Boltzmann equation in r²SCAN, with Na's mass set to 133 run on sodium orthogermanate (Na4GeO4) [P-1, triclinic], temperature: 300, grain: 20, mass of: Na, mass: 133.0 finished: mean lattice thermal conductivity in grains of 20 nm at 300 K by the Boltzmann equation in r2SCAN, with one element's mass changed = 1.04 W/(m K)
mBEEF run on Zr2NiPd [Pmc2_1, orthorhombic] finished: theoretical band gap = 0.00 eV
HSE06 hybrid DFT run on RbKTl2Te2 [P-3m1, trigonal] finished: theoretical band gap = 1.67 eV
r2SCAN meta-GGA run on Hf3Ti2Ga3 [P6_3/mcm, hexagonal] (remark: the magnetic order is undecided) finished: largest atomic moment = 0.56 μB, magnetisation = 0.13 T, size of the spin polarisation at Fermi level = 33 %, lead of parallel spins over the best other order = 1 meV per magnetic atom
HSE06 hybrid DFT run on CaMgGe [P6_3/mmc, hexagonal] finished: lowest optical phonon at the zone centre (negative if imaginary) = -79.76 cm⁻¹
r²SCAN+rVV10 run on Na2Bi2US6 [C2/m] finished: largest spin moment within a sphere = 1.90 μB
r²SCAN+rVV10 shifted to the HSE06 gap run on BN [Fmm2] finished: refractive index at 589 nm (along a) = 2.09, refractive index at 589 nm (along b) = 1.69, refractive index at 589 nm (along c) = 2.10; vs observed: BN (P63/mmc): refractive index = 1.5364 (single crystal, at 589 nm, along c, imaging spectroscopic ellipsometry); BN (hexagonal, P63/mmc): refractive index = 2.2 (at 500 nm, in the basal plane, 300 K)
r2SCAN meta-GGA run on InGa3N4 [Cm] (remark: signs depend on the cell's orientation) finished: piezoelectric strain coefficient (d31) = 2.6 pC/N, piezoelectric strain coefficient (d32) = -1.8 pC/N, piezoelectric strain coefficient (d33) = -0.7 pC/N, piezoelectric strain coefficient (d35) = -1.3 pC/N
r2SCAN meta-GGA run on RbMgRhH6 [F-43m, cubic] finished: mean electronic relative permittivity = 4.000, long-wavelength refractive index (mean over directions) = 2.000, birefringence (extraordinary less ordinary index) = 0.000
HSE06 hybrid DFT run on HgZnO2 [R-3m] finished: theoretical least direct gap = 2.32 eV, theoretical band gap with spin-orbit coupling = 2.29 eV, theoretical least direct gap with spin-orbit coupling = 2.36 eV
r²SCAN with HSE06 band edges run on scandium(III) selenide (Sc2Se3) [Fddd, orthorhombic], F incorporated on the Se sublattice, 32h position, fractional coordinates 0.12, 0.37, 0.21 (remark: further charges may be stable) finished: transition level above valence band (+1/0) = 1.44 eV, transition level below conduction band (+1/0) = 0.02 eV
r2SCAN meta-GGA run on La2IrZn7 [P-4m2, tetragonal] (remark: metallic, and in good metals electrons carry most of the heat) finished: bulk over shear modulus = 4.21, longitudinal sound speed = 3.67 km/s, transverse sound speed = 1.56 km/s, mean sound speed = 1.76 km/s, Debye temperature = 196 K, minimum lattice thermal conductivity = 0.53 W/(m K)
MACE-MPA-0 (machine-learned potential) run on Ca2Au4ZnGaIn2 [C222], on the lattice of Ba2Au4ZnGaIn2 finished: lowest optical phonon at the zone centre (negative if imaginary) = 25.23 cm⁻¹
r²SCAN with HSE06 band edges run on largely disordered AuCa on amorphous HfSiO4 with 2 O/nm² between them (remark: a learned potential made the glass; doubtful) finished: hole barrier = 5.09 eV
r2SCAN meta-GGA run on ScNiB4(100) surface [Pbam, orthorhombic], terminated by B over ScNiB2 finished: surface energy = 3.06 J/m2
r²SCAN+rVV10 run on InSnF3 [P2_1/m, monoclinic] finished: electron mass (normal to the ab plane) = 0.80 m_e, electron mass (along a) = 1.3 m_e, electron mass (along b) = 1.5 m_e